| Crystal | Space group | System | Method | Result | measured |
|---|---|---|---|---|---|
| BrClF2Rb4 | Imma, #74 | - | hybrid DFT (HSE06) | calculated least direct gap 5.76 eV; calculated band gap with spin-orbit coupling 5.69 eV | - |
| BaBr5La | C2/c, #15 | - | r²SCAN+rVV10 | calculated least direct gap 3.63 eV | - |
| Ce2NpSe6Tl3 | C2/m, #12 | - | hybrid DFT (HSE06) | calculated least direct gap 2.49 eV | - |
| AuF6In | P4_12_12, #92 | - | hybrid DFT (HSE06) | calculated least direct gap 4.69 eV; calculated band gap with spin-orbit coupling 4.52 eV; calculated least direct gap with spin-orbit coupling 4.55 eV | - |
| La3NbO7 | Cmcm, #63 | - | hybrid DFT (HSE06) | calculated least direct gap 4.46 eV; calculated band gap with spin-orbit coupling 4.34 eV | La3NbO7 (phase not stated): band gap = 3.9 eV (powder) |
| K2C3O3N3H | Cmcm, #63 | - | hybrid DFT (HSE06) | calculated least direct gap 5.91 eV | optical gap = 4.94 eV (UV absorption cut-off edge) |
| C6H5ON2Cl | P21/c | - | hybrid DFT (HSE06) | calculated least direct gap 4.93 eV | - |
| B2Li2S5 | Cmcm, #63 | - | hybrid DFT (HSE06) | calculated least direct gap 3.51 eV; calculated band gap with spin-orbit coupling 3.42 eV | - |
| As2GeTe4 | R-3m, #166 | - | HSE06+D3 | calculated least direct gap 0.37 eV; calculated band gap with spin-orbit coupling 0.08 eV | - |
| F7Fr2W | C2/c, #15 | - | hybrid DFT (HSE06) | calculated least direct gap 2.18 eV | - |
| beta-SrCN2 | R-3m | - | B3LYP | calculated least direct gap 5.58 eV | - |
| HgPSSe2 | P-1, #2 | - | hybrid DFT (HSE06) | calculated least direct gap 2.54 eV; calculated band gap with spin-orbit coupling 2.14 eV; calculated least direct gap with spin-orbit coupling 2.54 eV | - |
| orthorhombic O4Sr2V | - | - | hybrid DFT (HSE06) | calculated least direct gap 2.73 eV | O4Sr2V (I4/mmm): band gap = 0.2 eV (film, optical conductivity) |
| Ca6O8Sn | Fm-3m, #225 | - | GW (G0W0@r²SCAN) | calculated least direct gap 5.69 eV; quasiparticle weight at valence top 0.78; quasiparticle weight at conduction bottom 0.85; calculated band gap with spin-orbit coupling 5.68 eV; calculated least direct gap with spin-orbit coupling 5.68 eV | - |
| F6K2O3Ta2 | Pnma, #62 | - | hybrid DFT (HSE06) | calculated least direct gap 5.62 eV; calculated band gap with spin-orbit coupling 5.51 eV; calculated least direct gap with spin-orbit coupling 5.51 eV | - |
| CuLiMnO4 | Imma, #74 | - | hybrid DFT (HSE06) | calculated least direct gap 2.24 eV | - |
| double perovskite Ca2NiO6W | - | - | hybrid DFT (HSE06) | calculated least direct gap 4.36 eV; calculated band gap with spin-orbit coupling 4.19 eV | - |
| Ba3ZnO4 | Pnma | - | hybrid DFT (HSE06) | calculated least direct gap 4.42 eV; calculated band gap with spin-orbit coupling 4.42 eV | - |
| RbNbO3 | P4mm | - | hybrid DFT (HSE06) | calculated least direct gap 4.07 eV; calculated band gap with spin-orbit coupling 3.06 eV | - |
| AsCdInS | Pmn2_1, #31 | - | hybrid DFT (HSE06) | calculated least direct gap 0.86 eV | - |
| GeS2 | P4_2/nmc, #137 | - | optB86b-vdW | calculated least direct gap 1.18 eV | - |
| Ag5ScF8 | C2 | - | DFT (r2SCAN) | calculated least direct gap 1.40 eV | - |
| AgBr6NaSn | P312, #149 | - | hybrid DFT (HSE06) | calculated least direct gap 2.06 eV; calculated band gap with spin-orbit coupling 1.75 eV; calculated least direct gap with spin-orbit coupling 2.00 eV | - |
| beta-CdO3Te | Pnma, #62 | on the r2SCAN structure | HSE06 with spin-orbit coupling | calculated least direct gap 3.90 eV | - |